Simulation summary

Crystal & Space group & observed & Functional & Result \\
\hline
Sc4Ag3Ga & R-3m & - & r2SCAN & N_3d(E$_{F}$) of Sc in states/(eV·Sc atom) 0.98; N_4d(E$_{F}$) of Ag in states/(eV·Ag atom) 0.076; N_4s(E$_{F}$) of Ga in states/(eV·Ga atom) 0.015; N_4p(E$_{F}$) of Ga in states/(eV·Ga atom) 0.38 \\
IrS2 & Pnma & volume 16.54 Å³/atom (diffraction) & HSE06+D3 & cell volume per atom 16.0 Å³ per atom \\